Computed values

According to r²SCAN, Ca3Al2TiO8 in P21 has a formation energy of -3.36 eV/atom.
According to LDA, rock-salt PbSe in Fm-3m (+2.4% biaxial strain in the (110) plane) has a minimum optical phonon frequency ω_min at the Γ point (imaginary modes negative) of -38.09 cm^-1.
According to CCSD(T) embedded in RPA+, diffusion of aluminum-site scandium via aluminum vacancies in wurtzite AlN (-3 charge state) (remark: this method missed its lab check) has a migration barrier in the (0 0 1) plane of 2.46 eV.
At the r2SCAN+rVV10 level, the zinc-blende ZnTe (110)/orthorhombic SrGd₂O₄ (100) interface, fit 2 shows an interface separation energy of 0.407 J/m2, a smallest cross-interface atomic separation of 1.89 Å and a potential step due to the interface dipole of 1.39 eV.
At the r2SCAN with HSE06 band edges level, an interstitial hydrogen atom in Ruddlesden–Popper BaLa₂In₂O₇ (growth conditions giving the lowest defect formation energy) shows a defect formation energy of the +1 charge state for EF at the valence band edge of -1.54 eV and a defect formation energy of the -1 charge state for EF at the valence band edge of 3.95 eV.
According to r2SCAN+rVV10, the cubic SrO (100)/rhombohedral GeTe (112̄0) interface has an interface separation energy of 0.366 J/m2, a smallest cross-interface atomic separation of 3.47 Å and a potential step due to the interface dipole of -0.644 eV.
At the r2SCAN+U level, Co1 Li2 O6 Si2 in Fdd2 shows a me* of 22.00 mₑ.
At the r²SCAN level, Ba2 O7 V2 in P1̄ shows a calculated smallest direct band-gap energy Eg,dir of 3.95 eV. Experiment gives it a band gap of 3.09 eV (powder, UV-visible absorption edge).
At the HSE06 level, F8 In1 Zn2 in P1̄ shows a maximum absolute local magnetic moment on F (atomic-sphere integration) of 0.18 μ_B and a maximum absolute local magnetic moment on Zn (atomic-sphere integration) of 0.15 μ_B.
At the r²SCAN level, Ba1 Be1 Ca1 Sb2 in Cmc2₁ (ε_biax = +0.8% in the (100) plane) shows a minimum optical phonon frequency ω_min at the Γ point (imaginary modes negative) of 54.04 cm^-1.
At the r2SCAN shifted to the HSE06 gap + SOC level, Np1 Rb5 S6 in C2/m shows a calculated absorption onset relative to the band gap of 0.04 eV, a lowest photon energy with direct absorption coefficient α_dir ≥ 10 μm⁻¹ of 2.39 eV, an α_dir(589 nm) of 0.35 per μm and an ideal PCE at 0.5 μm absorber thickness (direct transitions only) of 24.2 %.
According to r²SCAN, ScNi2 in Fd-3m has a frequency-pressure slope of the highest phonon mode of 4.8 cm-1/GPa, a Gruneisen parameter of the highest phonon mode of 2.27, a lowest mode Grüneisen constant from 50 cm-1 upwards of 0.5 and an elastic bulk modulus of 156 GPa.
According to r²SCAN, Ga1 O4 Sb1 in I4₁md has a Pugh ratio (K/G) of 1.94, a longitudinal wave speed cL of 7.42 km/s, a vt of 4.10 km/s, a Debye sound velocity vD of 4.57 km/s, a T_Debye of 616 K and a κ_min of 1.8 W/m-K.
According to r2SCAN+U, Cr2 O8 Rh1 W1 in Cmmm has a Cr-projected spin moment magnitude from a calculation with spin-orbit coupling of 2.27 μ_B and a Rh-projected spin moment magnitude from a calculation with spin-orbit coupling of 0.29 μ_B.
At the PET-OMat-S (machine-learned potential) level, Au1 Nb1 Ta1 Ti1 in P4mm shows a modulus of rigidity (Hill average) of 49.00 GPa, an isotropic Young's modulus in the Voigt–Reuss–Hill (VRH) scheme of 133.0 GPa, an elastic modulus C11 of 203.3 GPa, an elastic modulus C12 of 140.8 GPa, an elastic modulus C13 of 126.1 GPa and an elastic modulus C33 of 204.0 GPa.
At the r²SCAN level, Fe1 Ga1 Ir2 in Fm3̄m shows an average volume per atom of 13.7 Å3/atom.